Y2Sc2ZrP3 (P21/c) by DFT (r2SCAN) -> volume 20.2 Å³/atom
Cu4Mo5O17(1 -1 0) surface (P-1), terminated by O over Cu, O and 2 O, from the bulk band edges by DFT (r2SCAN) -> surface electron affinity 5.17 eV
V2S3 (R-3c) by PET-MAD-S 1.6 (machine-learned potential) -> volume 15.5 Å³/atom
Pt3Zn5 (Cmmm) by DFT (r2SCAN) -> interband ε2 (3 eV) 12, interband ε2 (5 eV) 8.5
Hf2Cd (I4/mmm) by DFT (r2SCAN) -> shear modulus 47.6 GPa, Young's modulus 122 GPa, Poisson ratio 0.28, density 12 g/cm³, hydrostatic bulk modulus 93.5 GPa, universal anisotropy index 1.9
AgNiGaF6 (P-31c), at 600 kelvin by r²SCAN+U -> median speed (heat carriers along the best direction) 1.5 km/s, median lifetime (heat carriers along the best direction) 1.6 ps
C14 TiZn2 (P63/mmc) by DFT (r2SCAN) -> absorption of a small sphere in water (400 to 700 nm) 18 μm²/μm³, absorption of a small sphere in water (700 to 1350 nm) 4.8 μm²/μm³
MgZn3Te4 (P-43m), under biaxial strain of +3% in the (110) plane by hybrid DFT (HSE06) -> theoretical smallest direct gap 1.926 eV; vs experiment: unstrained MgZn3Te4 (alloy, F-43m): band gap = 2.4 eV (UV-vis-NIR transmittance)
GdLuTi4Ir4 (P4/mmm), m/n superlattice, m = 1, n = 1 by MACE-MPA-0 (machine-learned potential) -> formation energy -0.82 eV/atom
Ag3P11 (Cm), under biaxial strain of -3% in the (001) plane by DFT-PBEsol -> hole mass (harmonic mean over directions) 0.298 m_e, energy relative to the unstrained cell 14.63 meV/atom, mean in-plane stress, positive in tension -4.011 GPa
LaPt2Ag2 (I4/mmm) by DFT (r2SCAN) -> unscreened plasma energy of free electrons 4.37 eV, least unscreened plasma energy over polarisations 4.16 eV, lowest plasmon 8.97 eV, sunlight absorbed by an opaque piece 47 %, daylight through a 10 nm film 28 %, width of hyperbolic range 0.00 eV
Cu7Ge3 (C2/m) by DFT (r2SCAN) -> elastic constant (C44) 35.1 GPa, elastic constant (C55) 36.6 GPa, elastic constant (C66) 47.7 GPa, elastic constant (C15) -5.6 GPa, elastic constant (C25) 0.3 GPa, elastic constant (C35) 7.3 GPa
VMnCo4Si2 (R-3m) by DFT (r2SCAN) -> mean interband ε2 from 800 to 2500 nm 20
hexagonal HgO, Ir at the Hg position (Ir_Hg), substitution level 1/12 by DFT (LDA) -> net spin moment of the cell 1.011 μB, largest spin moment on one atom 0.664 μB
FrVI3 (P63/mmc) by r²SCAN+U+rVV10 -> sizes of spin moments (with spin-orbit coupling, V) 2.66 μB
LiV6Se8 (P1) by r²SCAN+rVV10 (remark: the magnetic order is undecided) -> largest atomic moment 1.68 μB, magnetisation 0.12 T, size of the spin polarisation at Fermi level 8 %